When AlSb (F-43m, 8 atoms per cell) is measured, the volume of the unit cell is 230.7 Å³.
When C5H10O3N2 (P212121, 80 atoms per cell, 50 K, diffraction) is measured, the volume of the unit cell is 688.8 Å³.
Researchers measured PbTe (Fm-3m, Z = 4) and found that its volume of the unit cell is 270.3 Å³.
Researchers measured CoKP3O9 (benitoite type, P-6c2, Z = 2) and found that its volume of the unit cell is 377.5 Å³.
When Na5ErW4O16 (I41/a, 104 atoms per cell, 300 K, diffraction) is measured, the volume of the unit cell is 1478 Å³.
When USb2 (P4/nmm, Z = 2, X-ray powder diffraction) is measured, the volume of the unit cell is 159.5 Å³.
When Ga3Co (P42/mnm, Z = 4, diffraction) is measured, the volume of the unit cell is 250.3 Å³.
When CuH4SeO5 (P212121, Z = 4, diffraction) is measured, the volume of the unit cell is 452.3 Å³.